First-principles data

Crystal	Space group	Method	Result	measured
Ga₄InCu₃Y₂	P-4m2	r²SCAN	energy above the convex hull 22 meV/atom; energy of cohesion 3.86 eV atom⁻¹; electronic DOS g(E_F) 0.32 per eV per atom; bare electronic specific heat coefficient γ 7.5 mJ/(mol K²); mass density 7.07 g/cc	-
Ni9PdAl2	P4/mmm	r²SCAN	energy above the convex hull 64 meV/atom; energy of cohesion 4.68 eV atom⁻¹; electronic DOS g(E_F) 0.74 per eV per atom; bare electronic specific heat coefficient γ 20.9 mJ/(mol K²); mass density 8.49 g/cc	-
Fe₂MgLa₂	Cmmm	r²SCAN	energy above the convex hull 194 meV/atom; energy of cohesion 3.64 eV atom⁻¹; electronic DOS g(E_F) 0.63 per eV per atom; bare electronic specific heat coefficient γ 7.40 mJ/(mol K²); mass density 5.44 g/cc	-
ZnRh₂Ti₃	P4/mmm	r²SCAN	energy above the convex hull 71 meV/atom; energy of cohesion 5.00 eV atom⁻¹; electronic DOS g(E_F) 0.94 per eV per atom; bare electronic specific heat coefficient γ 13.32 mJ/(mol K²); mass density 7.70 g/cc	-
In₃Ag₂PdY₃	P-62m	r²SCAN	energy above the convex hull 2 meV/atom; energy of cohesion 3.91 eV atom⁻¹; electronic DOS g(E_F) 0.49 per eV per atom; bare electronic specific heat coefficient γ 10.35 mJ/(mol K²); mass density 7.59 g/cc	-
La2Pd4AuP3	P-4m2	r²SCAN	energy above the convex hull 133 meV/atom; energy of cohesion 4.72 eV atom⁻¹; electronic DOS g(E_F) 0.49 per eV per atom; bare electronic specific heat coefficient γ 11.5 mJ/(mol K²); mass density 8.83 g/cc; formation energy per atom including spin-orbit coupling -0.936 eV atom⁻¹	-
Sn₉InLa₂	P4/mmm	r²SCAN	energy above the convex hull 92 meV/atom; energy of cohesion 3.60 eV atom⁻¹; electronic DOS g(E_F) 0.44 per eV per atom; bare electronic specific heat coefficient γ 12.4 mJ/(mol K²); mass density 7.34 g/cc; formation energy per atom including spin-orbit coupling -0.295 eV atom⁻¹	-
HfPt6In	P4/mmm	r²SCAN	energy above the convex hull 0.0 meV/atom; energy of cohesion 6.19 eV atom⁻¹; electronic DOS g(E_F) 0.51 per eV per atom; bare electronic specific heat coefficient γ 9.60 mJ/(mol K²); mass density 18.84 g/cc; formation energy per atom including spin-orbit coupling -0.799 eV atom⁻¹	-
CaNi2Sb	R-3m	r²SCAN	energy above the convex hull 137 meV/atom; energy of cohesion 3.91 eV atom⁻¹; electronic DOS g(E_F) 0.56 per eV per atom; bare electronic specific heat coefficient γ 5.32 mJ/(mol K²); mass density 5.96 g/cc; formation energy per atom including spin-orbit coupling -0.420 eV atom⁻¹	-
Ga₃Pd₄ScSr₂	P-4m2	r²SCAN	energy above the convex hull 35 meV/atom; energy of cohesion 4.02 eV atom⁻¹; electronic DOS g(E_F) 0.61 per eV per atom; bare electronic specific heat coefficient γ 14.5 mJ/(mol K²); mass density 6.90 g/cc	-
In₄Y₃Sr	P4/mmm	r²SCAN	energy above the convex hull 48 meV/atom; energy of cohesion 3.53 eV atom⁻¹; electronic DOS g(E_F) 0.51 per eV per atom; bare electronic specific heat coefficient γ 9.52 mJ/(mol K²); mass density 6.06 g/cc	-
Al₃Ga₄ZnBa₂	P-4m2	r²SCAN	energy above the convex hull 18 meV/atom; energy of cohesion 3.18 eV atom⁻¹; electronic DOS g(E_F) 0.33 per eV per atom; bare electronic specific heat coefficient γ 7.8 mJ/(mol K²); mass density 5.16 g/cc	-
Ga₃La₂	Cmcm	r²SCAN	energy above the convex hull 0.0 meV/atom; energy of cohesion 4.04 eV atom⁻¹; electronic DOS g(E_F) 0.47 per eV per atom; bare electronic specific heat coefficient γ 5.50 mJ/(mol K²); mass density 6.31 g/cc	-
Zn₂Mg₁₀Ba	Fmmm	r²SCAN	energy above the convex hull 33 meV/atom; energy of cohesion 1.77 eV atom⁻¹; electronic DOS g(E_F) 0.39 per eV per atom; bare electronic specific heat coefficient γ 11.8 mJ/(mol K²); mass density 2.79 g/cc	-
Ir₆Rh₅Ni	Immm	r²SCAN	energy above the convex hull 36 meV/atom; energy of cohesion 6.21 eV atom⁻¹; electronic DOS g(E_F) 1.13 per eV per atom; bare electronic specific heat coefficient γ 32.0 mJ/(mol K²); mass density 17.38 g/cc; formation energy per atom including spin-orbit coupling -0.003 eV atom⁻¹	-
Zr3CoAl3Sn2	P-62m	r²SCAN	energy above the convex hull 78 meV/atom; energy of cohesion 4.85 eV atom⁻¹; electronic DOS g(E_F) 0.35 per eV per atom; bare electronic specific heat coefficient γ 7.38 mJ/(mol K²); mass density 6.34 g/cc; formation energy per atom including spin-orbit coupling -0.509 eV atom⁻¹	-
AlIr₂B₂	I4/mmm	r²SCAN	energy above the convex hull 57 meV/atom; energy of cohesion 6.51 eV atom⁻¹; electronic DOS g(E_F) 0.41 per eV per atom; bare electronic specific heat coefficient γ 4.80 mJ/(mol K²); mass density 12.74 g/cc; formation energy per atom including spin-orbit coupling -0.445 eV atom⁻¹	-
Cs2TlCu2F7	I4/mmm	r²SCAN	energy above the convex hull 39 meV/atom; energy of cohesion 3.69 eV atom⁻¹; electronic DOS g(E_F) 0.14 per eV per atom; bare electronic specific heat coefficient γ 4.0 mJ/(mol K²); mass density 6.05 g/cc; formation energy per atom including spin-orbit coupling -2.226 eV atom⁻¹	-
AuPd₆V₂	Fmmm	r²SCAN	energy above the convex hull 16 meV/atom; energy of cohesion 4.39 eV atom⁻¹; electronic DOS g(E_F) 0.41 per eV per atom; bare electronic specific heat coefficient γ 8.73 mJ/(mol K²); mass density 11.52 g/cc; formation energy per atom including spin-orbit coupling -0.247 eV atom⁻¹	-
Al₈AuY₂	P4/mmm	r²SCAN	energy above the convex hull 78 meV/atom; energy of cohesion 4.07 eV atom⁻¹; electronic DOS g(E_F) 0.36 per eV per atom; bare electronic specific heat coefficient γ 9.2 mJ/(mol K²); mass density 4.71 g/cc; formation energy per atom including spin-orbit coupling -0.404 eV atom⁻¹	-
Al₆Fe₅Cr	Cmmm	r²SCAN	energy above the convex hull 35 meV/atom; energy of cohesion 4.24 eV atom⁻¹; electronic DOS g(E_F) 0.50 per eV per atom; bare electronic specific heat coefficient γ 14.2 mJ/(mol K²); mass density 5.24 g/cc	-
NiCoCr₂	Pmmm	r²SCAN	energy above the convex hull 135 meV/atom; energy of cohesion 3.97 eV atom⁻¹; electronic DOS g(E_F) 0.99 per eV per atom; bare electronic specific heat coefficient γ 9.32 mJ/(mol K²); mass density 7.84 g/cc	-
AlGaCoFe	I-4m2	r²SCAN	energy above the convex hull 101 meV/atom; energy of cohesion 4.18 eV atom⁻¹; electronic DOS g(E_F) 0.25 per eV per atom; bare electronic specific heat coefficient γ 2.32 mJ/(mol K²); mass density 7.30 g/cc	-
Nb₂Se₃	P2₁/m	r2SCAN+rVV10	energy above the convex hull 81 meV/atom; energy of cohesion 5.29 eV atom⁻¹; electronic DOS g(E_F) 0.35 per eV per atom; bare electronic specific heat coefficient γ 4.15 mJ/(mol K²); mass density 6.39 g/cc	Sommerfeld coefficient 9.95 mJ/(mol K²) (by relaxation calorimetry, on a flux-grown single crystal), density 7.012 g/cm³ (Mo2S3 type, X-ray density, X-ray diffraction)
Zn₂AuRhBa₄	P-6m2	r2SCAN+rVV10	energy above the convex hull 18 meV/atom; energy of cohesion 3.12 eV atom⁻¹; electronic DOS g(E_F) 0.56 per eV per atom; bare electronic specific heat coefficient γ 10.64 mJ/(mol K²); mass density 5.42 g/cc; formation energy per atom including spin-orbit coupling -0.387 eV atom⁻¹	-
CuPtPdFe	I-4m2	r²SCAN	energy above the convex hull 0.0 meV/atom; energy of cohesion 4.84 eV atom⁻¹; electronic DOS g(E_F) 0.40 per eV per atom; bare electronic specific heat coefficient γ 3.72 mJ/(mol K²); mass density 12.86 g/cc; formation energy per atom including spin-orbit coupling -0.249 eV atom⁻¹	-
Pt₃Lu₅	P6₃/mcm	r²SCAN	energy above the convex hull 29 meV/atom; energy of cohesion 5.94 eV atom⁻¹; electronic DOS g(E_F) 0.77 per eV per atom; bare electronic specific heat coefficient γ 14.48 mJ/(mol K²); mass density 13.74 g/cc; formation energy per atom including spin-orbit coupling -1.099 eV atom⁻¹	-
SnPd₄Te	Cmcm	r²SCAN	energy above the convex hull 100 meV/atom; energy of cohesion 4.02 eV atom⁻¹; electronic DOS g(E_F) 0.31 per eV per atom; bare electronic specific heat coefficient γ 4.44 mJ/(mol K²); mass density 10.4 g/cc; formation energy per atom including spin-orbit coupling -0.356 eV atom⁻¹	-
ZnPt₆Sc	P4/mmm	r²SCAN	energy above the convex hull 0.0 meV/atom; energy of cohesion 5.71 eV atom⁻¹; electronic DOS g(E_F) 0.76 per eV per atom; bare electronic specific heat coefficient γ 14.32 mJ/(mol K²); mass density 17.44 g/cc; formation energy per atom including spin-orbit coupling -0.728 eV atom⁻¹	-
Y3CoAu	C2/m	r²SCAN	energy above the convex hull 127 meV/atom; energy of cohesion 4.45 eV atom⁻¹; electronic DOS g(E_F) 0.89 per eV per atom; bare electronic specific heat coefficient γ 10.45 mJ/(mol K²); mass density 7.17 g/cc; formation energy per atom including spin-orbit coupling -0.358 eV atom⁻¹	-
Th7Ru3	P63mc	r²SCAN	energy above the convex hull 0.0 meV/atom; energy of cohesion 6.47 eV atom⁻¹; electronic DOS g(E_F) 0.92 per eV per atom; bare electronic specific heat coefficient γ 21.6 mJ/(mol K²); mass density 11.82 g/cc; formation energy per atom including spin-orbit coupling -0.432 eV atom⁻¹	formation enthalpy -505.4 kJ/mol (hexagonal, 298 K)
211 MAX phase AlV₂C	-	r²SCAN	energy above the convex hull 0.0 meV/atom; energy of cohesion 5.73 eV atom⁻¹; electronic DOS g(E_F) 0.59 per eV per atom; bare electronic specific heat coefficient γ 5.56 mJ/(mol K²); mass density 4.95 g/cc	Sommerfeld coefficient 9.08 mJ/(mol K²) (MAX phase, low-temperature heat capacity), density 4.81 g/cm³ (polycrystal)